First-principles data

r2SCAN meta-GGA run on ZnSrAs2 [Pnma] finished: interband part of Im ε(ω) at a photon energy of 3 eV = 11, interband part of Im ε(ω) at a photon energy of 5 eV = 14
r²SCAN+rVV10 run on magnesium selenide [R3m] finished: formation energy = -1.45 eV atom⁻¹ [experimental value: MgSe (Fm-3m): formation enthalpy = -293 kJ/mol (powder, tabulated experimental enthalpy)]
r2SCAN meta-GGA run on Ir6CrW [P-6m2] finished: Curie transition temperature = 369 K, T_MFA = 557 K, Weiss temperature θW = 557 K, bandwidth of the spin-wave dispersion = 417 meV
r²SCAN+U run on CeVO3 [P21/c] finished: me* (14° from [101]) = 8.2 m_0, conduction-band effective mass at 22° from the c axis = 13 m_0, electron mass parallel to the b-axis = 15 m_0
r²SCAN+U run on Mg30NiFeO32 [P4/mmm] finished: energy offset ΔE to the next same-spin valence band = 1.55 eV, splitting between the highest spin-up and highest spin-down valence states = 0.93 eV
r²SCAN + spin-orbit coupling run on K2CdPb [Cmcm], holes (remark: The undoped crystal's own electrons and holes change the coefficient by 10 μV/K or more up to 10¹⁸ per cm³ at 300 K, up to 10²⁰ at 600 K and up to 10²⁰ at 900 K, and the second set's often at heavier doping and lower temperature too. Those values, of which some even have their sign reversed, hang on the gap, and on giving electrons and holes the same relaxation time. r2SCAN usually makes a gap too narrow. HSE06 gives these bands a gap of 0.36 eV) finished: thermoelectric power at 600 K and a carrier density of 1e+18 cm⁻³ = -79 μV K⁻¹, thermoelectric power at 600 K and a carrier density of 1e+19 cm⁻³ = -2 μV K⁻¹, thermoelectric power at 600 K and a carrier density of 1e+20 cm⁻³ = 276 μV K⁻¹, thermoelectric power at 600 K and a carrier density of 1e+21 cm⁻³ = 143 μV K⁻¹
r²SCAN+D3(BJ) run on BTe [R-3m] finished: lowest zone-centre optic mode frequency (negative when imaginary) = 96.17 cm⁻¹, ⟨ε∞⟩ = 8.828, orientation-averaged phonon thermal conductivity at 300 K = 48.09 W/(m·K), phonon thermal conductivity perpendicular to the c-axis at 300 K = 70.75 W/(m·K), directionally averaged lattice thermal conductivity at 300 K without isotope scattering = 75.42 W/(m·K), isotropically averaged refractive index n(λ → ∞) = 2.971
r2SCAN meta-GGA run on Ru15Sr16O48 [P-1] finished: elastic constant C11 = 286 GPa, elastic constant C12 = 109 GPa, elastic constant C13 = 113 GPa, elastic constant C22 = 288 GPa, elastic constant C23 = 107 GPa, elastic constant C33 = 293 GPa
r2SCAN meta-GGA run on vanadium aluminum carbide [R3m] finished: intraband plasma frequency Ωp = 4.2 eV, RMS Fermi speed = 0.34 ×10⁶ m/s, Fermi-level density of states g(EF) summed over spin = 0.68 per eV per atom, EPC constant λ = 0.39, electron–phonon transport coupling constant λtr = 0.41, median phonon energy weighted by α_tr²F(ω)/ω = 33 meV
HSE06 + spin-orbit coupling run on ZnxCd1−xSe (x = 0.375)/ZnxMg1−xSe (x = 0.375) interface on InP(001) finished: conduction band offset of Zn0.375Mg0.625Se with respect to Zn0.375Cd0.625Se = 0.785 eV, valence band offset of Zn0.375Cd0.625Se with respect to Zn0.375Mg0.625Se = 0.505 eV, calculated band gap of Zn0.375Cd0.625Se = 1.62 eV, calculated band gap of Zn0.375Mg0.625Se = 2.91 eV
r²SCAN+rVV10 run on Cd2O3H2 [P-3m1] finished: conduction-band density-of-states effective mass = 0.27 m_0, effective DOS Nc (T = 300 K) = 3.5e+18 per cm³, energy difference between the first and second conduction bands = 3.31 eV, hole effective mass mp* = 2.3 m_0, hole DOS mass mdh = 7.8 m_0, 300 K effective density of valence-band states NV = 5.5e+20 per cm³
r²SCAN with HSE06 band edges run on Cd3O2S [Cc], point defect V_O, Wyckoff position 4a (0.41, 0.26, 0.64) (remark: further charges may be stable) finished: (0/+2) charge transition level above the VBM = 1.08 eV, (0/+2) charge transition level below the CBM = 0.06 eV